Calculated properties

Q: What does HSE06 + spin-orbit coupling give for electrons in TeO2 [C2/c]?
A: The maximum S²σ/τ at 600 K for abs(S) ≥ 100 μV/K is 23 ×10¹⁰ W/(m K² s).

Q: What does r2SCAN + spin-orbit coupling give for Sn₃P₂O₈ [#14]?
A: The spin splitting ΔEVB is 0.00 meV, the α (VB spin splitting) is 0.00 eV Å, the conduction-band spin splitting Δc is 0.00 meV and the spin-splitting strength α in the conduction band is 0.00 eV Å.

Q: What does r2SCAN give for Ga₃AuHf₂ [#8]?
A: The DOS at EF is 0.40 per eV per atom.

Q: What does r2SCAN+D3(BJ) give for C₃₂H₃₀O₈S₂ [#2] (at p = 2 GPa)?
A: The volume is 8.5 A^3/atom.
In the lab, C32H30O8S2 (P-1) at ambient pressure shows a volume of 9.78 Å³/atom (100 K, diffraction).

Task: estimate the r2SCAN+rVV10 result for 38.8Ta₂O₅-45TiO₂-16.3Al₂O₃ glass (mol%) (remark: a learned potential made the glass).
Answer: cv (harmonic, 100 K) 0.153 J/(g K), cv (harmonic, 150 K) 0.235 J/(g K), cv (harmonic, 200 K) 0.300 J/(g K), cv (harmonic, 250 K) 0.351 J/(g K), cv (harmonic, 300 K) 0.389 J/(g K) and cv (harmonic, 400 K) 0.441 J/(g K)

Q: What does r2SCAN give for CaN₂ [#139]?
A: The (ρλ)_max (worst transport axis) is 188 ×10⁻¹⁶ Ω m².

Q: What does r2SCAN give for IrHf₂ [#140]?
A: The average interband ε₂ between 800 and 2500 nm is 44.

Q: What does HSE06 give for the Ca₄GeN₄ (001) surface [#2] (Ca-terminated, with CaN beneath, from the bulk band edges)?
A: The surface electron affinity (EA) is 0.28 eV.

Task: estimate the PBEsol result for Sn₃BaTe₄ [#221].
Answer: density ρ 6.105 g/cm³, average nearest-neighbour interatomic distance 3.244 Å, cell parameter a 6.488 Å, average distance d_avg from Sn to the 6 nearest atoms 3.244 Å and average distance d_avg from Ba to the 6 nearest atoms 3.244 Å

Q: What does r2SCAN give for Ag₆CaO₈ [#225]?
A: The real part of the dielectric function at 633 nm is 4.3 and the imaginary dielectric function ε2(633 nm) is 3.8.

Task: estimate the r2SCAN result for Mg6ZnAl [P-6m2].
Answer: mean Bader charge on magnesium atoms 1.24 e and mean Bader charge on aluminum atoms -3.96 e

Q: What does PET-OMAD-S (machine-learned potential) give for Cu2MgSnS2Se2 [C2]?
A: The E_form is -0.56 eV per atom.